Sc5TaC4 [C2] by r²SCAN => average volume per atom 15.1 Å³/atom
MgCo2Sn2 [Pmmn] by r²SCAN => average volume per atom 17.2 Å³/atom
tetragonal CsLiZnTe2 [I-4m2] by PET-OMAD-S (machine-learned potential) => average volume per atom 30.0 Å³/atom
SrAg4Sb2 [R-3m] by MACE-MPA-0 (machine-learned potential) => average volume per atom 23.9 Å³/atom; vs measured: volume 23.19 Å³/atom (295 K, diffraction)
Y2Co3Ru [R-3m] by r²SCAN => average volume per atom 16.2 Å³/atom
orthorhombic CuCo5 [Cmmm] by PBEsol => average volume per atom 10.5 Å³/atom
orthorhombic Ba2CuNiGe6 [Amm2], at 8 GPa by AM05 => average volume per atom 18.6 Å³/atom
tetragonal Sm9Ga4 [I4/m] by r²SCAN => average volume per atom 27.8 Å³/atom; vs measured: volume 27.86 Å³/atom (diffraction)
tetragonal GdPuO4 [I41/amd] by r2SCAN+U => average volume per atom 12.8 Å³/atom
GdCuO2 [R-3m] by r²SCAN => average volume per atom 16.0 Å³/atom
trigonal CoAuCu [P3m1], +3% equibiaxial strain in (11-20) by HISS => average volume per atom 15.1 Å³/atom
tetragonal Mn2Pd9Au [P4/mmm] by r²SCAN => average volume per atom 15.1 Å³/atom
rhombohedral InGaZnO4 [R3m] by r2SCAN+D4 => average volume per atom 11.6 Å³/atom
rhombohedral Cs3Rb3ZnF8 [R-3m] by r²SCAN => average volume per atom 23.9 Å³/atom
hexagonal LiLuZn [P-62m] by PBEsol => average volume per atom 19.3 Å³/atom
trigonal NiPt3O8 [P-3m1], +2.25% equibiaxial strain in (0001) by LDA+U => average volume per atom 10.5 Å³/atom
rhombohedral Mg4Ni6Ge2AsO16 [R3m] by r²SCAN => average volume per atom 9.9 Å³/atom
tetragonal BaAgTe2Se4 [I-42m] by r2SCAN+rVV10 => average volume per atom 28.3 Å³/atom
NpAsS [P4/nmm] by PBEsol => average volume per atom 19.2 Å³/atom
tetragonal SrY2F8 [P4/mmm] by r²SCAN => average volume per atom 15.4 Å³/atom
Ba6Pd2HBr3 [C2/m] by r2SCAN+rVV10 => average volume per atom 34.5 Å³/atom
tetragonal InGaAsSb [P4/mmm] by BEEF-vdW => average volume per atom 25.1 Å³/atom
rhombohedral Mg3Al2S5Se [R3] by HSE06 => average volume per atom 23.5 Å³/atom
orthorhombic HfRhZn [Pnma] by r²SCAN => average volume per atom 16.4 Å³/atom